Simulation summary

When MgAl3 in Pm-3m is calculated with r2SCAN meta-GGA, the net moment is 0.00 μB/atom.
We ran DD-RSH-CAM on ordered FrRb<sub>3</sub>Te<sub>1.5</sub>Se<sub>0.5</sub> in Fmm2 and found that its computed band gap is 3.42 eV.
We ran r2SCAN meta-GGA on V<sub>11</sub>Co<sub>3</sub> in P6/mmm (remark: the magnetic order is undecided) and found that its net moment is 0.08 μB/atom.
When Mg<sub>2</sub>SeBr<sub>2</sub> in R-3m (absolute temperature 300 K) is calculated with r2SCAN+rVV10, the frequency below which heat is carried (50%) is 59 cm-1 and the frequency below which heat is carried (90%) is 123 cm-1.
We ran EV93 on SrLa<sub>2</sub>O<sub>2</sub>F<sub>4</sub> in I4/mmm and found that its mean electronic relative permittivity is 3.335, its long-wavelength refractive index (mean over directions) is 1.826 and its birefringence (extraordinary less ordinary index) is -0.052.
When Mn<sub>3</sub>CrO<sub>8</sub> in P6<sub>3</sub>mc is calculated with r2SCAN+U shifted to the HSE06 gap, the computed onset above band gap is 0.09 eV, the onset of direct absorption at 10 per μm is 2.13 eV, the direct absorption at 589 nm is 6.2 per μm and the efficiency of an ideal solar cell 0.5 μm thick by direct absorption is 19.3 %.
When CsBaFe<sub>3</sub>F<sub>12</sub> in C2/c is calculated with r2SCAN+U, the distance to the next valence band of its spin is 0.00 eV.
When CaIr3B2 in P6/mmm is calculated with r2SCAN meta-GGA, the field gradient Vzz (Ca) is 4.80 ×10²¹ V/m², the field gradient's asymmetry (Ca) is 0.00, the quadrupole coupling size (Ca) is 4.73 MHz, the highest NQR line (Ca) is 1.01 MHz and the field gradient's asymmetry (B) is 0.00.
We ran PBEsol on HSE06 bands+SOC on positive charge carriers (holes) in c-boron arsenide and found that its density of states mass of all valleys at 300 K is 0.55 m_e, its effective density of states at 300 K is 1.0 ×10¹⁹ per cm³, its modelled Seebeck coefficient at 1e18 per cm3 at 300 K is 360 μV/K, its modelled highest power factor at 300 K is 100 μW/(cm K²), its electronic permittivity is 8.80 and its static permittivity is 8.9.
We ran r2SCAN+rVV10 with HSE06 band edges on the V<sub>Se</sub> defect in gray selenium (remark: From another starting structure this defect rearranged the whole cell, so a lower form exists, its energies are upper limits, and its levels may be wrong) and found that its zero phonon line (hole capture at charge -2) is 1.04 eV, its relaxation energy (hole capture at charge -2) is 0.37 eV, its mean phonon energy (hole capture at charge -2) is 10 meV, its lower bound on the Huang Rhys factor (hole capture at charge -2) is 35.3, its classical barrier to nonradiative capture (hole capture at charge -2) is 0.31 eV and its emission peak if radiative (hole capture at charge -2) is 0.68 eV.
When Hf<sub>2</sub>MnZn in P4/mmm is calculated with r2SCAN meta-GGA, the interband ε2 (0.5 eV) is 50, the interband ε2 (0.75 eV) is 16, the interband ε2 (1 eV) is 12, the interband ε2 (1.25 eV) is 11, the interband ε2 (1.5 eV) is 15 and the interband ε2 (2 eV) is 23.
We ran r2SCAN with HSE06 band edges on the S<sub>F</sub> defect in Ba<sub>2</sub>TiOF<sub>6</sub> in Cc (position 4a, x/a = 0.06, y/b = 0.41, z/c = 0.18) (remark: further charges may be stable) and found that its emission width at 300 K (hole capture at charge -1) is 0.70 eV.
We ran r2SCAN meta-GGA on the (100) facet of Ba<sub>4</sub>CdSn<sub>11</sub>O<sub>16</sub> in Pm and found that its surface energy is 0.40 J/m2.
When L12 FeNi<sub>3</sub> in Pm-3m is calculated with revPBE, the bulk modulus is 182 GPa.
We ran r2SCAN meta-GGA on NiRh<sub>2</sub>IrAl<sub>4</sub> in R-3m and found that its states at Fermi level with spin-orbit coupling is 0.31 per eV per atom and its cohesive energy with spin-orbit coupling is 5.44 eV/atom.
We ran r2SCAN+rVV10 on P63mc CdBr2(0001) [4H polytype] on R-3c Al2O3(0001) and found that its work of separation is 0.33 J/m², its shortest distance across is 2.64 Å and its interface dipole is -0.54 eV.
When CeIrGe in Pnma is calculated with r2SCAN meta-GGA, the mean Bader charge (Ce) is 1.49 e, the mean Bader charge (Ir) is -1.34 e and the mean Bader charge (Ge) is -0.15 e.
We ran r2SCAN meta-GGA on CaYPdAu in Amm2 and found that its unscreened plasma energy of free electrons is 4.26 eV, its least unscreened plasma energy over polarisations is 3.52 eV, its lowest plasmon is 9.08 eV, its plasmonic quality −ε1/ε2 at 633 nm is 0.16, its sunlight absorbed by an opaque piece is 40 % and its daylight through a 10 nm film is 32 %.
When P63mc AlN(11-20) on P42/nmc ZrO2(100) is calculated with r2SCAN+rVV10, the work of separation is 1.85 J/m², the shortest distance across is 1.79 Å and the interface dipole is 1.39 eV.
When HfNi<sub>3</sub>Ga<sub>2</sub> in P6<sub>3</sub>/mmc is calculated with r2SCAN meta-GGA, the mean Bader basin volume (Hf) is 13.2 Å³, the mean Bader basin volume (Ni) is 13.5 Å³ and the mean Bader basin volume (Ga) is 13.2 Å³.
We ran r2SCAN meta-GGA on Y6NiCu2 in Immm and found that its magnetisation is 0.023 T and its spin polarisation at Fermi level is -5 %.
When 4H-barium manganite is calculated with r2SCAN+U (remark: without LO-TO splitting), the top optical phonon is 718 cm-1. As measured, BaMnO3 (P63mc) has a highest zone-centre phonon of 660 cm⁻¹ (single crystal, 295 K, Raman).
When AgFeV<sub>2</sub>O<sub>7</sub> in P-1 is calculated with r2SCAN+U, the computed least direct gap is 1.69 eV and the computed band gap with spin-orbit coupling is 1.66 eV.
When LaPd<sub>5</sub>In<sub>2</sub> in Immm is calculated with r2SCAN meta-GGA, the unscreened plasma energy of free electrons is 4.11 eV, the least unscreened plasma energy over polarisations is 3.00 eV, the lowest plasmon is 9.11 eV, the sunlight absorbed by an opaque piece is 44 %, the daylight through a 10 nm film is 25 % and the width of hyperbolic range is 0.00 eV.
We ran r2SCAN meta-GGA on Sc<sub>2</sub>MnAl in P4/mmm and found that its absorption of a small sphere in water (400 to 700 nm) is 18 μm²/μm³ and its absorption of a small sphere in water (700 to 1350 nm) is 7.5 μm²/μm³.
We ran r2SCAN meta-GGA on SrCa<sub>8</sub>Pd<sub>6</sub> in R-3 and found that its reflectance (450 nm) is 43 %, its reflectance (550 nm) is 52 %, its reflectance (633 nm) is 61 % and its reflectance (650 nm) is 62 %.
When Y<sub>2</sub>CoSi in P2<sub>1</sub>/m is calculated with r2SCAN meta-GGA, the states at the Fermi level is 0.49 per eV per atom.
We ran r2SCAN meta-GGA on β′-AgZn in Pm-3m and found that its bulk modulus is 109 GPa.
We ran r2SCAN meta-GGA on RuSbAs in Pmn21 and found that its distance to the next valence band is 0.00 eV.
When Zr5Co2Au2 in Cmce is calculated with r2SCAN meta-GGA, the interband ε2 (0.5 eV) is 82, the interband ε2 (0.75 eV) is 61, the interband ε2 (1 eV) is 43, the interband ε2 (1.25 eV) is 34, the interband ε2 (1.5 eV) is 33 and the interband ε2 (2 eV) is 24.
When the Pt<sub>2</sub>Si/BeTe(001) interface is calculated with r2SCAN with HSE06 band edges (remark: this method failed a lab check: a barrier's change between two contacts on one III–V crystal; this method failed a lab check: a barrier's change between two nitrides or other such compounds on Si or Ge), the electron barrier is 1.67 eV and the hole barrier is 0.74 eV.
When ordered Mn<sub>2</sub>In<sub>0.5</sub>Al<sub>0.5</sub>C in P-6m2 is calculated with r2SCAN meta-GGA, the shear modulus is 84.6 GPa, the Young's modulus is 212 GPa, the Poisson ratio is 0.25, the density is 6.61 g/cm³, the hydrostatic bulk modulus is 143 GPa and the universal anisotropy index is 0.14.